Compound, Symmetry, System, Theory, Remark, Result, measured
YNiO3, Pnma, "(001) surface, 10.3 Å film", PBEsol+DMFT, -, largest screened d-shell local moment in the paramagnetic phase 0.839 Bohr magnetons; largest equal-time local magnetic moment of any d shell 1.403 Bohr magnetons; mass enhancement factor 4.955, -
UGe2, Cmmm, -, r2SCAN, -, density of electronic states g(E) within roughly 0.2 eV on either side of the Fermi level 0.843 states/eV per atom; spin polarization near EF 34.17 %; maximum local spin moment 2.018 Bohr magnetons, "ordered moment 1.5 μB (orthorhombic, single crystal, for U)"
K2Ac2Ti3O10 (potassium actinium titanium oxide), I4/mmm, -, r2SCAN + spin-orbit coupling, -, spin-splitting energy ΔE (VB) 0.00 meV; spin-splitting coefficient αVB 0.00 eV Å; spin-orbit-induced spin splitting in the conduction band 0.00 meV; spin-splitting coefficient α for conduction electrons 0.00 eV Å, -
Ba4P2O, Cmce, -, r2SCAN+rVV10, -, electric field gradient Vzz at P -2.40 ×10²¹ V/m²; electric field gradient asymmetry η at the phosphorus nucleus 0.23; electric field gradient Vzz at O 4.26 ×10²¹ V/m²; electric field gradient asymmetry η at the oxygen nucleus 0.05; magnitude of the O quadrupole coupling constant 2.64 MHz; highest O NQR frequency 0.791 MHz, -
Cu4RuAl5 intermetallic, P4/mmm, -, PBEsol, -, bulk modulus B0 145 GPa, -
TiRhPd2 intermetallic, P4/mmm, -, r2SCAN, -, calculated E_gap 0.00 eV, -
Al3PAsSb, Cm, -, PET-OMat-S (machine-learned potential), -, cell volume per atom 24.6 Å³ per atom, -
YbPdIn2 intermetallic, Cmcm, -, r2SCAN, -, "plasma frequency 4.12 eV; √⟨v_F²⟩ 4.59 ×10⁵ m/s; resistivity–mean free path product (ρλ) 14.3 ×10⁻¹⁶ Ω m²; ħω_p,min 3.87 eV; Drude plasma energy (maximum over directions) 4.42 eV; ρλ along the most favorable axis 12.8 ×10⁻¹⁶ Ω m²", -
Ni5Cd intermetallic, P4/mmm, -, r2SCAN+SOC, -, net magnetic moment μ 0.52 Bohr magnetons per atom, -
NiPuBr6 (nickel plutonium bromide), C2/m, -, r2SCAN+U+rVV10, -, E_hull 61 meV atom⁻¹; density ρ 5.47 g/cm3; formation energy per atom including spin-orbit coupling -1.186 eV atom⁻¹, -
BaV2O6, C2/m, -, r2SCAN, -, ε∞ 3.55; ε_ion 10.4; index of refraction 1.88; birefringence 0.187; below-bandgap Fresnel reflectance 0.094; electronic polarizability 16.6 Å³ per formula unit, -
magnesium pyrosulfate (MgS2O7), P-1, -, r2SCAN, without LO-TO splitting, top zone-centre optical mode 1375 cm^-1, -
TaNi intermetallic, P4/nmm, -, mBEEF, -, density of electronic states g(E) within roughly 0.2 eV on either side of the Fermi level 0.536 states/eV per atom; mean Fermi velocity ⟨vF⟩ 4.598 10⁵ m/s, -
Ba2SrTeO6(11-1) surface, C2/m, "O-terminated, with 2 Ba beneath, from the bulk band edges", r2SCAN, -, surface IP 4.47 eV, -
Cu3Au-type VPt3(221) surface, -, -, LDA, -, surface energy γ 2.46 J/m², -
YPdSb (yttrium palladium antimonide), Pnma, -, r2SCAN+rVV10, -, density ρ 8.04 g/cm3; energy relative to competing phases 69 meV atom⁻¹; cohesive energy (E_coh) 5.03 eV atom⁻¹; N(EF) 0.07 per eV per atom, -
zinc silicate-III, Pnma, -0.5% biaxial strain in the (010) plane, DD-PBE0, -, calculated E_gap 6.30 eV, "unstrained Zn2SiO4 (willemite, R-3): band gap 5.4 eV"
CrCo3As4, Pm, -, r2SCAN, -, electric field gradient Vzz at Cr -2.18 ×10²¹ V/m²; electric field gradient asymmetry η at the chromium nucleus 0.86; magnitude of the Cr quadrupole coupling constant 7.92 MHz; highest Cr NQR frequency 4.42 MHz, -
MgLaIrGe2 (magnesium lanthanum iridium germanide), I-4m2, "(100) face, 10.4 Å film", r2SCAN+SOC, -, density of electronic states g(E) within roughly 0.2 eV on either side of the Fermi level 0.523 states/eV per atom, -
La2SiP, Cmcm, -, r2SCAN+rVV10, -, L* value 67; a* 1; CIELAB yellow-blue coordinate b* 1; colour coordinate C* (CIELAB) 2, -
Ga4TeSeS2, Cm, -, r2SCAN+D3(BJ), doubtful, electron band mass 0.22 mₑ, -
HfZr3Mo2Si4 (hafnium zirconium molybdenum silicide), Amm2, "+2% biaxial strain in the (001) plane, other dimensions held", r2SCAN, -, mean nearest-neighbour distance 2.586 Å; d_min(Si–first shell) 2.435 Å; maximum first-shell bond length around silicon 2.845 Å, -
KTlSnBr6, P-31c, -, r2SCAN+rVV10, -, calculated E_gap 1.81 eV, -
CoPt(NH3)4(C2O4)2·4H2O, I222, -, r2SCAN+U+rVV10, -, electron band mass 27.00 mₑ, -